Simulation summary

We ran MACE-MPA-0 (machine-learned potential) on La₂Ni₂Au₃ (C2/m) and found that its volume is 20.5 Å³/atom. When Sn₂TiS₃Se₃ (P3m1) is calculated with rVV10, the volume is 24.0 Å³/atom. We ran DFT-PBEsol on Pd₃PtS₈ (C2/m) and found that its volume is 17.2 Å³/atom. We ran PBEsol+D3(BJ) on BCl3 (P63/m) (at 1 GPa) and found that its volume is 21.8 Å³/atom. As measured, BCl3 (P63/m) at ambient pressure has a volume of 26.21 Å³/atom (diffraction). We ran r2SCAN+rVV10 on Ca₂Tb₃Te₆ (C2/m) and found that its volume is 32.7 Å³/atom. When In₅GaS₈ (I4̄) is calculated with TM, the volume is 22.6 Å³/atom. We ran r2SCAN+rVV10 on C14H8N2 (C2/c) and found that its volume is 9.9 Å³/atom. Measurements on it find a volume of 10.55 Å³/atom (173 K, diffraction). We ran r2SCAN0 on fluorite CdF2 (Fm-3m) and found that its volume is 12.8 Å³/atom. When CdF2 (Fm-3m) is measured, the volume is 13.03 Å³/atom (diffraction). When rutile-type ZrO₂ (P4₂/mnm) is calculated with r2SCAN+rVV10, the volume is 12.8 Å³/atom. As measured, ZrO2 (P21/c) has a volume of 11.88 Å³/atom (diffraction). We ran r2SCAN+SOC on NiCuTe (F4̄3m) ((001)-plane biaxial strain: -3%) and found that its volume is 16.3 Å³/atom. We ran vdW-DF-cx on CsMgBr₃ (P6₃/mmc) and found that its volume is 32.2 Å³/atom. We ran DFT (r2SCAN) on Ta5Al3 (P-4m2) and found that its volume is 17.1 Å³/atom. When monoclinic Nb₁₂O₂₉ is calculated with DFT-PBEsol, the volume is 13.9 Å³/atom. Measurements on Nb12O29 (C2/m) find a volume of 13.96 Å³/atom (diffraction). When RbCd₂BO₃Br₂ (R32) is calculated with HISS, the volume is 27.2 Å³/atom. When Nb₂VCr₂N₅ (R3m) is calculated with DFT-PBEsol, the volume is 9.3 Å³/atom. When Ir₄Sb₄TeSe₃ (R3) is calculated with SOGGA, the volume is 20.0 Å³/atom. When Cs₃TaO₂S₂ (Imm2) (at a pressure of 1.5 GPa) is calculated with DFT-PBEsol, the volume is 30.2 Å³/atom. When Co₂PdS₄ (Fd3̄m) is calculated with DFT (r2SCAN), the volume is 15.5 Å³/atom. We ran PET-MAD-S 1.6 (machine-learned potential) on Y₆MoO₁₂ (R3̄) (+1.5% [112̄0] uniaxial strain) and found that its volume is 13.6 Å³/atom. When Fe3CoAl4 (P4/mmm) (at 4 GPa) is calculated with MACE-MPA-0 (machine-learned potential), the volume is 11.3 Å³/atom. When A15 Mo3Ga (Pm-3n) is calculated with RPBE, the volume is 15.5 Å³/atom. Measurements on it find a volume of 15.06 Å³/atom (30 K, diffraction). When RbAlP₂Se₇ (C2) is calculated with r2SCAN+rVV10, the volume is 27.8 Å³/atom. When CaAu₂SiS₄ (I222) is calculated with DFT (r2SCAN), the volume is 23.4 Å³/atom. When LaInAl (Pnma) is calculated with DFT (r2SCAN), the volume is 26.2 Å³/atom. When SrZnGa4 (P6/mmm) is calculated with DFT (r2SCAN), the volume is 20.6 Å³/atom. When Sr4AuSb2 (R-3m) is calculated with r2SCAN+rVV10, the volume is 34.2 Å³/atom. When La₂AlCrO₆ (C2/m) is calculated with r2SCAN+U, the volume is 11.3 Å³/atom. We ran DFT (r2SCAN) on YSc₂Cu (Immm) and found that its volume is 22.9 Å³/atom. We ran DFT (r2SCAN) on ScPd₅Si (P4/mmm) and found that its volume is 15.4 Å³/atom. When L12 TiPd₃ ((111)-plane biaxial strain: +2.4%) is calculated with DFT (LDA), the volume is 14.5 Å³/atom. As measured, unstrained TiPd3 (Pm-3m) has a volume of 13.94 Å³/atom (diffraction). We ran DFT (r2SCAN) on Cr₂NbN₃ (P6₃/mmc) and found that its volume is 9.5 Å³/atom. When La₄Y₃MgTe₈ (R3̄m) is calculated with r2SCAN+rVV10, the volume is 31.0 Å³/atom.